Computed values

r²SCAN+U+rVV10 run on CsLi2Cu2Br6 [C2/m] finished: electric field gradient Vzz at Cs = 6.05 ×10²¹ V/m², Cs quadrupolar asymmetry parameter ηQ = 0.72, magnitude of the Cs quadrupole coupling constant = 0.502 MHz, max. NQR freq. (Cs) = 0.102 MHz, electric field gradient Vzz at Li = 0.03 ×10²¹ V/m², electric field gradient Vzz at Cu = -8.74 ×10²¹ V/m²
DFT-r2SCAN run on MnAu4 [Immm, orthorhombic] finished: N_3d(EF) of Mn in states/(eV·Mn atom) = 0.18, N_5d(EF) of Au in states/(eV·Au atom) = 0.060
DFT-r2SCAN run on glassy 24.2Ta2O5·38.5ZrO2·37.3HfO2 (remark: a learned potential made the glass) finished: dielectric constant κ (static) = 19.280
r²SCAN+rVV10 run on SiO2 (110) [I-42d]/orthorhombic InOF (011) interface finished: d_min (film–substrate) = 1.64 angstrom
DD-RSH-CAM run on ordered Sc0.125Al0.875N [Cm, monoclinic], V_N, Wyckoff position 2a (0.76, 0, 0.65) (remark: further charges may be stable) finished: E(1−/0) - E_VBM = 4.88 eV, E_CBM - E(1−/0) = 1.19 eV, E(2−/1−) - E_VBM = 5.70 eV, E_CBM - E(2−/1−) = 0.37 eV
r²SCAN+U+rVV10 run on RbKMnCl6 [P312] finished: nearest-neighbour bond length d(Mn–Cl) = 2.29 angstrom, nearest-neighbour bond length d(K–Cl) = 3.05 angstrom, nearest-neighbour bond length d(Rb–Cl) = 3.26 angstrom
Boltzmann equation in PET-MAD, on a structure that the potential relaxed and DFT didn't run on AgIn2PS2 [I-4m2], temperature: 300 finished: κC/(κP + κC) at 300 K (phonon BTE, ML potential) = 6.84 %, Γ_4ph/Γ_total of heat-carrying modes (300 K, BTE, ML potential) = 32.7 %, phonon mean free path at 50% cumulative lattice thermal conductivity at 300 K (BTE, machine-learning potential) = 7.0 nm, κL along a at 300 K (MLIP, BTE) = 1.61 W/m·K, bb component of the lattice thermal conductivity tensor at 300 K (BTE with MLIP force constants) = 1.61 W/m·K, κL along c at 300 K (MLIP-BTE) = 0.61 W/m·K
DFT-r2SCAN run on LuYO2(O2) [Cm, monoclinic], temp. 300 K finished: cubic anharmonic force as a percentage of the harmonic force at classical thermal displacements = 17, four-phonon share of heat-carrying phonon scattering in per cent = 3, coherences' conductivity κC as a percentage of total lattice thermal conductivity = 1
DFT-r2SCAN run on NbIrZn2 [Pmmn, orthorhombic] finished: N_4d(EF) of Nb in states/(eV·Nb atom) = 0.47, N_5d(EF) of Ir in states/(eV·Ir atom) = 0.22, N_3d(EF) of Zn in states/(eV·Zn atom) = 0.008
r²SCAN+rVV10 run on BaSnS3 [P21/c, monoclinic] finished: compression modulus = 28 GPa
r²SCAN with spin–orbit coupling run on NaMgAs [P4/nmm, tetragonal], holes finished: absolute Seebeck coefficient S(T = 600 K) at doping level N = 1e+18 cm⁻³ = 686 uV/K, absolute Seebeck coefficient S(T = 600 K) at doping level N = 1e+19 cm⁻³ = 488 uV/K, absolute Seebeck coefficient S(T = 600 K) at doping level N = 1e+20 cm⁻³ = 296 uV/K, absolute Seebeck coefficient S(T = 600 K) at doping level N = 1e+21 cm⁻³ = 125 uV/K
DFT-r2SCAN run on AlInGaBAs4 [Pm, monoclinic], under an applied pressure of 6 GPa finished: wavenumber of the lowest-lying optical phonon at the Brillouin zone centre (negative if imaginary) = 52.33 cm-1
r²SCAN+U run on (01-12)-oriented InCrF6 surface [R-3, rhombohedral], terminated by F over 2 F finished: local magnetic moment of the topmost Cr atoms = 2.27 Bohr magnetons
DFT-PBEsol run on YPt3B2 [P6/mmm, hexagonal] finished: calculated Eg = 0.00 eV
PBEsol+DMFT run on Ti3TaMo8 [Immm, orthorhombic] finished: max. long-lived d moment (PM state) = 0.093 Bohr magnetons, highest instantaneous on-site magnetic moment of the d electrons = 1.754 Bohr magnetons, quasiparticle mass renormalization = 1.103
DFT-r2SCAN run on Sc3PtSi3 [Pnma, orthorhombic] (remark: metallic, and in good metals electrons carry most of the heat) finished: B/G = 1.56, longitudinal sound velocity = 6.45 km s⁻¹, transverse sound velocity = 3.79 km s⁻¹, Debye velocity = 4.20 km s⁻¹, Debye temperature (ΘD) = 484 K, amorphous limit of the lattice thermal conductivity = 1.2 W/m·K
DFT-r2SCAN run on SmScAl [I4/mmm] finished: compression modulus = 53 GPa
DFT-r2SCAN run on CaMgPtIn [Amm2, orthorhombic] finished: electric field gradient Vzz at Mg = 1.13 ×10²¹ V/m², Mg quadrupolar asymmetry parameter ηQ = 0.83, magnitude of the Mg quadrupole coupling constant = 5.45 MHz, max. NQR freq. (Mg) = 1.48 MHz, electric field gradient Vzz at In = -2.76 ×10²¹ V/m², In quadrupolar asymmetry parameter ηQ = 0.75
DFT-PBEsol run on wurtz-stannite Cu2CdSiS4, under an applied pressure of 7.5 GPa finished: strong optical absorption onset E_onset at 10 μm⁻¹ = 2.865 eV, reflectivity at 589 nm = 27.33 %, refractive index at 589 nm = 3.188, Im(ñ) at 589 nm = 0.096, refractive index at 193 nm = 2.176, Im(ñ) at 193 nm = 1.762
r²SCAN with spin–orbit coupling run on Hf3Pt4Bi2Sb2 [I-42m, tetragonal], holes (remark: The undoped crystal's own electrons and holes change the coefficient by 10 μV/K or more up to 10¹⁸ per cm³ at 600 K and up to 10¹⁹ at 900 K, and the second set's often at heavier doping and lower temperature too. Those values, of which some even have their sign reversed, hang on the gap, and on giving electrons and holes the same relaxation time. HSE06 gives these bands a gap of 0.71 eV) finished: maximum S²σ/τ at 300 K = 11 ×10¹⁰ W/(m K² s), maximum S²σ/τ at 600 K = 29 ×10¹⁰ W/(m K² s), maximum S²σ/τ at 900 K = 43 ×10¹⁰ W/(m K² s)
r²SCAN with spin–orbit coupling run on Rh2S3 [R-3, rhombohedral] finished: r2SCAN band gap with spin-orbit coupling = 0.22 eV; vs lab value: Rh2S3 (Pbcn): band gap 0.8 eV (300 K, thermal activation)
DFT-r2SCAN run on Sr2CrN3 [P-1, triclinic], temp. 600 K finished: intragranular κ_lat along the a axis (grain size 100 nm) = 1.4 W/m·K, b-axis lattice thermal conductivity of a single 100 nm grain = 1.9 W/m·K, lattice contribution to the thermal conductivity along c within one grain of size 100 nm = 2.1 W/m·K
DFT-r2SCAN run on Ca5In4Ga [P4/mmm] finished: compression modulus = 38 GPa
optB86b-vdW run on B1 KI finished: enthalpy of formation = -1.54 eV/atom; vs lab value: formation enthalpy -78.3 kcal/mol (NaCl type, 298 K)
DFT-r2SCAN run on Zn3As2 [P42/nmc, tetragonal] finished: in-plane (ab) hole effective mass = 0.39 m0, mh* (∥ c) = 0.37 m0; vs lab value: Zn3As2 (tetragonal): hole mass 0.65 m_e
DFT-r2SCAN run on CaSe2 [I4/mcm] finished: enthalpy of formation = -1.49 eV/atom
r²SCAN with HSE06 band edges run on Zn2SnSiP4 [I-4], Zn vacancy, site 2c at 0 0.5 0.25 (remark: further charges may be stable) finished: no-phonon line energy for electron trapping by the defect in charge state +2 = 1.41 eV, relaxation energy for electron capture in charge state +2 = 0.20 eV, average phonon energy for electron capture in charge state +2 = 28 meV, lower-bound Huang-Rhys factor for capture of an electron by the defect with charge +2 = 7.1, classical barrier height Eb for radiationless electron capture at defect charge +2 = 1.86 eV, luminescence band maximum for radiative capture of an electron by the defect with charge +2 = 1.22 eV
DFT-r2SCAN run on (0 0 1)-oriented CaB2C2 surface [I4/mcm, tetragonal] (remark: may be polar) finished: surface energy σ = 1.88 J/m2
r²SCAN+rVV10 run on MnTe3 [P21/c, monoclinic] finished: total magnetic moment per atom = 0.00 μB per atom
DFT-r2SCAN run on Fe7Co [Im-3m, cubic] finished: wavenumber of the lowest-lying optical phonon at the Brillouin zone centre (negative if imaginary) = 164.7 cm-1
DFT-r2SCAN run on Hf2ZrCo9 [R-3m, rhombohedral] finished: d(log moment)/d(log volume) = 1.20, bulk modulus B = 177 GPa
DFT-r2SCAN run on Ti2TaRh5 [Pbam, orthorhombic] finished: color coordinate L* = 79, redness (a*) = 1, CIELAB b* = -1, chroma C* = 2